Crystal & Space group & System & Functional & Remark & Result & expt. \\
\hline
C$_{5}$H$_{15}$NO$_{7}$P$_{2}$ & #2 & - & r²SCAN+rVV10 & - & calculated derivative of the smallest direct gap with respect to ln V -3.27 eV; bulk modulus of elasticity 20.7 GPa & - \\
CuHg2ScSe4 & I-4 & - & DFT (PBEsol) & - & CBM effective mass 0.18 mₑ & - \\
BaNd2CoO5 & Immm & - & HSE06 hybrid DFT & 4f moments left out & size of the largest magnetic moment inside any cobalt atomic sphere 2.50 μB & ordered moment = 3.08 μB (for Co, 1.5 K, neutron powder diffraction) \\
Pt4 Se1 & #114 & - & DFT-LDA & doubtful: it includes the strain energy of another functional's geometry & enthalpy of formation 0.24 eV per atom & - \\
vlodavetsite (Ca$_{2}$Al(SO$_{4}$)$_{2}$ClF$_{2}$·4H$_{2}$O) & - & n-type conduction & HSE06 + spin-orbit coupling & - & Seebeck coefficient at 600 K and a carrier concentration of 1e+18 cm⁻³ -496 μV/K; Seebeck coefficient at 600 K and a carrier concentration of 1e+19 cm⁻³ -300 μV/K; Seebeck coefficient at 600 K and a carrier concentration of 1e+20 cm⁻³ -126 μV/K & - \\
B2 Eu1 Ir3 & #191 & - & HSE06 hybrid DFT & - & lowest Γ-point phonon frequency excluding acoustic modes (imaginary reported as negative) 96.89 cm^-1 & - \\
Ca2 Mo1 O6 Ti1 & #2 & - & r²SCAN+U & - & Néel transition temperature 98 K; T$_{MF}$ 219 K; θ$_{CW}$ 120 K; spin wave (SW) bandwidth W$_{SW}$ 111 meV; maximum magnon velocity v$_{max}$ 13 km s⁻¹; lowest magnon velocity 3.7 km s⁻¹ & - \\
Ag1 Cl6 Cs1 Ni1 & #149 & - & HSE06 hybrid DFT & - & calculated minimum vertical gap between the valence and conduction bands 1.41 eV & - \\
Au1 P1 & #74 & - & HSE06 hybrid DFT & - & calculated VBM–CBM gap 1.14 eV & - \\
La2BeSiO6 & C2 & - & r2SCAN meta-GGA & - & cell volume per atom 12.9 Å³/atom & - \\
Mn2 Rh1 S4 & #74 & - & r2SCAN meta-GGA & - & density of states at the Fermi level 0.19 per eV per atom & - \\
S6 Se2 Ti1 Zr3 & #166 & - & HSE06 hybrid DFT & doubtful: it includes the strain energy of another functional's geometry & enthalpy of formation -1.59 eV per atom & - \\